Na3PuO4(OH)2 (Fdd2) | DFT-r2SCAN | formation energy from the elements -1.95 eV atom⁻¹
ordered LaAlSe₁.₅S₀.₅ (Cm) | DFT-HSE06 | formation energy from the elements -1.58 eV atom⁻¹
intermetallic La₂ScMg (P4/mmm) | DFT-r2SCAN | formation energy from the elements 0.00 eV atom⁻¹
Tl2BaTe2 (P-3m1) | r2SCAN+rVV10 | formation energy from the elements -1.00 eV atom⁻¹
As₂Se₃ (Pnma) | r2SCAN+rVV10 | formation energy from the elements -0.10 eV atom⁻¹ [expt.: As2Se3 (P21/c): formation enthalpy -86.11 kJ/mol (powder, 298.15 K, fluorine combustion calorimetry)]
Sc₆Al₂CO (Fm-3m) | DFT-r2SCAN | formation energy from the elements -1.17 eV atom⁻¹
paraguanajuatite (Bi₂Se₃) | PBE+D3 | formation energy from the elements -0.40 eV atom⁻¹ [expt.: formation enthalpy -140 kJ/mol (tetradymite type, 273 K)]
CdI2-type SiS₂ | HSE06+D3(BJ) (remark: doubtful: it includes the strain energy of another functional's geometry) | formation energy from the elements -0.79 eV atom⁻¹ [expt.: SiS2 (Ibam): formation enthalpy -250.6 kJ/mol (298 K)]
lanthanum yttrium scandium oxide La₂YScO (P4/mmm) | r2SCAN+rVV10 | formation energy from the elements -1.27 eV atom⁻¹
intermetallic NbWPd₆ (Pmm2) | DFT-r2SCAN | formation energy from the elements -0.23 eV atom⁻¹
La₄SeO (Cm) | DFT-HSE06 (remark: doubtful: it includes the strain energy of another functional's geometry) | formation energy from the elements -1.48 eV atom⁻¹
intermetallic LaY₅Bi₆ (C2/m) | PET-OMAD-S (machine-learned potential) | formation energy from the elements -0.95 eV atom⁻¹
intermetallic Nb₁₂NiIn₃ (Pmmm) | DFT-r2SCAN | formation energy from the elements -0.04 eV atom⁻¹
AgMg4(AsO4)3 (I-42d) | DFT-r2SCAN | formation energy from the elements -2.05 eV atom⁻¹
CuIn₃As₂Se₂ (P-4m2) | DFT-r2SCAN | formation energy from the elements -0.46 eV atom⁻¹
intermetallic Zn₂GaAl₆ (C2/m) | DFT-r2SCAN | formation energy from the elements 0.10 eV atom⁻¹